HSE06 with spin-orbit coupling predicts that ZnWO<sub>4</sub> in P2/c, #13 (on the r2SCAN structure) has a calculated least direct gap of 4.44 eV.
PBEsol gives Cs<sub>2</sub>CuTe<sub>2</sub> in C2/m, #12 a mean distance from the Cu site to its 4 nearest neighbours of 2.636 Å.
PBEsol gives MoWO<sub>6</sub> in P4/n, #85 a calculated band gap of 0.81 eV.
r2SCAN+rVV10 predicts that a (150)-oriented InAsSe<sub>3</sub> surface in Cmc2<sub>1</sub>, #36 (outermost layer Se, subsurface AsSe) has an outer atoms move out from slab middle (Se) of -0.08 Å.
r2SCAN+rVV10 and r2SCAN predicts that CuMgInTe3 in Cm (remark: signs depend on the cell's orientation) has a piezoelectric strain coefficient (d11) of 0.9 pC/N, a piezoelectric strain coefficient (d12) of -1.1 pC/N, a piezoelectric strain coefficient (d13) of -0.1 pC/N, a piezoelectric strain coefficient (d15) of -0.1 pC/N, a piezoelectric strain coefficient (d24) of 2.2 pC/N and a piezoelectric strain coefficient (d26) of -3.2 pC/N.
r²SCAN predicts that La4CuZn in P4/mmm has an elastic constant (C11) of 68.5 GPa, an elastic constant (C12) of 20.9 GPa, an elastic constant (C13) of 25.3 GPa, an elastic constant (C33) of 49.5 GPa, an elastic constant (C44) of 25.9 GPa and an elastic constant (C66) of 20.2 GPa.
HSEsol predicts that LaYCu<sub>2</sub>O<sub>6</sub> in R32, #155 (remark: doubtful: the cell and its end members may not have kept one structure) has an energy of mixing from LaCuO3 and YCuO3 in the R-3c structure of 12.05 meV/atom.
r2SCAN+rVV10 gives Cs<sub>3</sub>ICl<sub>2</sub> in P-3m1, #164 a quadrupole coupling size (Cl) of 0.640 MHz and a highest NQR line (Cl) of 0.320 MHz.
HSE06 predicts that LaNdOs<sub>2</sub>P<sub>2</sub>O<sub>2</sub> in P4mm, #99 (remark: 4f levels left out) has a calculated band gap of 0.00 eV.
r²SCAN gives A15 Nb<sub>3</sub>Bi a wavelength (dip in reflectance) of 450 nm and a reflectance (dip in reflectance) of 54 %.
r²SCAN gives Ba4MnGa2S6F4 in Cmce (at 300 K) a frequency below which heat is carried (50%) of 36 cm-1 and a frequency below which heat is carried (90%) of 109 cm-1.
BEEF-vdW gives CsH<sub>2</sub>I in Pmmn, #59 (remark: doubtful: it relaxed to a cell whose proportions differ from the given one's by over 8%) a volume of 35.1 Å³/atom.
r2SCAN+rVV10 predicts that I-4 Zr3Te(100) on P-4m2 Ga2AsP(100) [zincblende (110)] has a shortest distance across of 2.53 Å and an interface dipole of -1.27 eV.
r2SCAN+rVV10 with HSE06 band edges predicts that Te<sub>2</sub>SO<sub>7</sub>(010) (Pmn2<sub>1</sub>)/La<sub>2</sub>SiO<sub>5</sub>(010) (P2<sub>1</sub>/c) has a valence offset (film less substrate) of -2.89 eV and a conduction offset (film less substrate) of -4.31 eV.
PBEsol gives ZnHfO<sub>3</sub> in Amm2, #38 an energy of formation of -2.34 eV/atom.
PET-MAD-S 1.6 (machine-learned potential) gives ScSeF in P4/nmm, #129 a bulk modulus of 104 GPa.
r2SCAN with spin–orbit coupling predicts that SnGe<sub>3</sub>S<sub>4</sub> in Pm, #6 (remark: The undoped crystal's own electrons and holes change the coefficient by 10 μV/K or more up to 10¹⁸ per cm³ at 900 K, and the second set's often at heavier doping and lower temperature too. Those values hang on the gap, and on giving electrons and holes the same relaxation time. r2SCAN usually makes a gap too narrow. HSE06 gives these bands a gap of 1.45 eV) has a undoped conductivity over relaxation time (best conducting, 600 K) of 9.2e-05 ×10¹⁸ per Ω m s, a undoped conductivity over relaxation time (best conducting, 900 K) of 0.0093 ×10¹⁸ per Ω m s, a undoped conductivity over relaxation time (second, 600 K) of 6.6e-05 ×10¹⁸ per Ω m s, a undoped conductivity over relaxation time (second, 900 K) of 0.0067 ×10¹⁸ per Ω m s, a undoped conductivity over relaxation time (third, 600 K) of 5.9e-05 ×10¹⁸ per Ω m s and a undoped conductivity over relaxation time (third, 900 K) of 0.0058 ×10¹⁸ per Ω m s.
r²SCAN gives Ti5Os4Be in P4/mmm a resistivity times mean free path along worst axis of 46.7 ×10⁻¹⁶ Ω m².
r2SCAN+rVV10 predicts that the interface between Cu(001) and cuprite-type Cu<sub>2</sub>O(111) has a spacing of 1.75 Å.
r²SCAN predicts that MgNiIr<sub>2</sub> in C2/m, #12 has a magnetisation of 0.22 T and a spin polarisation at Fermi level of -30 %.
r²SCAN predicts that a dilute Ge solute in hexagonal WC in P-6m2 (remark: it replaces C) has a heat of solution at saturation of 4.26 eV and a change of volume of 11.5 Å³ per solute atom.
PBEsol predicts that Tl<sub>2</sub>MgGeS<sub>4</sub> in I-42m, #121 has a lowest optical phonon at the zone centre (negative if imaginary) of 16.27 cm⁻¹.
r2SCAN+rVV10 predicts that amorphous Al50Nb35Ti15 oxide (remark: a learned potential made the glass) has a harmonic heat capacity (100 K) of 0.209 J/(g K), a harmonic heat capacity (150 K) of 0.341 J/(g K), a harmonic heat capacity (200 K) of 0.450 J/(g K), a harmonic heat capacity (250 K) of 0.536 J/(g K), a harmonic heat capacity (300 K) of 0.602 J/(g K) and a harmonic heat capacity (400 K) of 0.690 J/(g K).
r2SCAN+rVV10 gives NiGe(011) (Pnma) covered by ScS(100) (Fm-3m), lattice match 2 a work of separation of 1.50 J/m², a shortest distance across of 2.65 Å and a contact potential of -1.97 eV.
r2SCAN+U gives KPu(SO<sub>4</sub>)<sub>2</sub> in P-1, #2 an electrons per atom (filled shells, S 3p) of 1.2, a band centre from the valence band top (filled shells, S 3p) of -8.02 eV, an electrons per atom (filled shells, O 2p) of 4.8 and a band centre from the valence band top (filled shells, O 2p) of -4.69 eV.
r2SCAN+rVV10 gives CrV<sub>2</sub>Se<sub>6</sub> in C2/m, #12 an electrons per atom (filled shells, Cr 3d) of 4.9, a band centre from the Fermi level (filled shells, Cr 3d) of -2.09 eV, an electrons per atom (filled shells, V 3d) of 3.8, a band centre from the Fermi level (filled shells, V 3d) of -2.29 eV, an electrons per atom (filled shells, Se 4p) of 4.4 and a band centre from the Fermi level (filled shells, Se 4p) of -2.94 eV.
r²SCAN gives MgTiPd in P4/nmm, #129 an energy of formation of -0.49 eV/atom.
r²SCAN predicts that CuWO<sub>4</sub> in P-1, #2 has an electron mass (at 16° from [1−10]) of 11 m_e and an electron mass (along c) of 30 m_e.
r2SCAN+rVV10 shifted to the HSE06 gap gives C<sub>8</sub>H<sub>16</sub>CuIN<sub>4</sub>S<sub>2</sub> in C2/c, #15 an onset of direct absorption at 1 per μm of 4.60 eV, a calculated onset above band gap of 0.23 eV, an onset of direct absorption at 10 per μm of 4.73 eV, a direct absorption at 589 nm of 0.00 per μm and an efficiency of an ideal solar cell 0.5 μm thick by direct absorption of 0.0 %.
SevenNet-0 (machine-learned potential) predicts that ZrAuZn in I4mm, #107 (remark: doubtful: it relaxed to a cell whose proportions differ from the given one's by over 8%) has an energy of formation of -0.45 eV/atom.
r2SCAN+U predicts that CaNiRuO6 in C2 has a nearest neighbours (Ni–O) of 1.85 Å, a nearest neighbours (Ru–O) of 1.88 Å and a nearest neighbours (Ca–O) of 2.33 Å.
As measured, unstrained MgTa2O6 (P42/mnm) has a band gap of 4.28 eV (absorption edge in optical transmission). r2SCAN+SOC predicts that MgTa<sub>2</sub>O<sub>6</sub> in P4<sub>2</sub>/mnm, #136 (-1.5% uniaxial strain along [110]) has a calculated smallest direct gap of 3.505 eV.